- rhombohedral Al2 B2 Ca1 O7 in R-3c: GW (G0W0@r2SCAN) calculated band gap 8.33 eV
- tetragonal In2 La1 Sb1 in P4/mmm: r2SCAN+rVV10 calculated band gap 0.00 eV
- orthorhombic H1 S1 Sc1 Se1 in Cmc21: r2SCAN0 calculated band gap 2.97 eV
- YFeCd5 in P4/mmm: HSE12 (remark: not the ground state) calculated band gap 0.00 eV
- monoclinic Ca1 Mn2 O8 P2 in C2/c: hybrid DFT (HSE06) calculated band gap 4.88 eV
- G-type praseodymium pyrosilicate: hybrid DFT (HSE06) (remark: 4f levels left out) calculated band gap 6.85 eV
- trigonal Co1 Fe2 in P-3m1: DFT (r2SCAN) calculated band gap 0.00 eV
- trigonal Hg1 I1 In1 Te1 in P3m1, +1.6% (0001) biaxial strain: HSE06+D3 calculated band gap 1.12 eV
- trigonal Mo3 S6 Se2 W1 in P3m1: hybrid DFT (HSE06) calculated band gap 1.16 eV
- cubic trizinc diphosphide in Ia-3: hybrid DFT (HSE06) calculated band gap 1.12 eV [measured: Zn3P2 (P42/nmc): band gap = 1.5 eV]
- cubic Au1 In1 Zr1 in F-43m: rSCAN calculated band gap 0.57 eV
- Ga4AsSb3 in Amm2, on the lattice of In4AsSb3: DFT (PBEsol) calculated band gap 0.00 eV [measured: unstrained GaAs0.25Sb0.75 (alloy, F-43m): band gap = 0.68 eV (polycrystal, 300 K, optical)]
- monoclinic Li1 O8 in Cm, shear strain of +1.5% between the [010] and [100] directions: DFT (PBEsol) calculated band gap 0.00 eV
- Mg2PN3 in Cmc21, -1% biaxial strain in the (100) plane: DD-r2SCANH calculated band gap 6.23 eV [measured: unstrained Mg2PN3 (Cmc21): band gap = 5.0 eV (powder, diffuse reflectance)]
- monoclinic Au1 P1 S2 in Pm, two-dimensional crystal, 1 layer thick: HSEsol calculated band gap 1.64 eV
- triclinic C16H4Cl4N4 in P-1, at p = 1.5 GPa: mBEEF calculated band gap 1.69 eV